Simulation summary

1. O19Sr7W4 (space group C2/m), no spin: DFT (r2SCAN) enthalpy of formation -2.95 eV atom⁻¹
2. LiMg2Si (space group Cmcm): DFT (PBE) mass per unit volume 1.69 g cm⁻³, signed distance to the hull of all other phases (positive above) 103 meV/atom, E_coh 2.37 eV atom⁻¹, D(E_F) 0.31 per eV per atom
3. cesium silver bismuth chloride double perovskite (space group Fm-3m): G0W0 with the Bethe-Salpeter equation (from r2SCAN) (remark: estimated for the indirect exciton, with the direct one at 3.86 eV) calculated G0W0+BSE optical gap 2.75 eV [lab value: band gap = 2.8 eV (indirect)]
4. L12 scandium trialuminide (space group Pm-3m): revPBE calculated band gap E_g 0.00 eV
5. olivine-type sodium tetrafluoroberyllate: r2SCAN0 enthalpy of formation -3.33 eV atom⁻¹
6. CuO5Pb4 (space group P422): DFT (r2SCAN) enthalpy of formation -1.03 eV atom⁻¹
7. BaGaHSn (space group P3m1): PET-OMAD-S (machine-learned potential) B_0 40 GPa
8. B2LaRh3 (space group P6/mmm): DFT (PBE) N(E) within ~0.2 eV of E_F 0.503 states/eV per atom
9. BH3Na (space group C2/m): DFT (PBEsol) mass per unit volume 1.29 g cm⁻³
10. zinc telluride (space group F-43m), at 2 GPa: HSE06@PBE calculated min. direct gap 2.408 eV [lab value: ZnTe (zinc blende, F-43m) at ambient pressure: band gap = 2.25 eV]
11. tetragonal lanthanum dicarbide, +1.2% biaxial strain in the (001) plane: r2SCAN+SOC N(E) within ~0.2 eV of E_F 0.333 states/eV per atom, Fermi-surface average of v_F 7.396 10⁵ m/s, E_strain 3.172 meV/atom, ⟨σ_∥⟩ (tension positive) 2.407 GPa
12. AuCd (space group Cmcm): DFT (r2SCAN) mass per unit volume 13.26 g cm⁻³, signed distance to the hull of all other phases (positive above) 6 meV/atom, E_coh 2.46 eV atom⁻¹, D(E_F) 0.28 per eV per atom [lab value: AuCd (trigonal, P31m): density = 14.02 g/cm³ (298 K, X-ray density, X-ray diffraction)]
13. mercurous chloride (space group I41/amd): DFT (PBEsol) lowest zone-center optical phonon frequency (negative if imaginary) -223.2 cm^-1
14. bismuth chloride (space group Pnnm): r2SCAN+D4 average volume per atom 30.1 Å³ per atom [lab value: BiCl3 (Pna21): volume = 27.58 Å³/atom (diffraction)]
15. Al2BeRh2 (space group P4/nmm): DFT (r2SCAN) average volume per atom 12.7 Å³ per atom
16. Zr2CS MAX phase (space group P63/mmc): DFT (r2SCAN) enthalpy of formation -1.55 eV atom⁻¹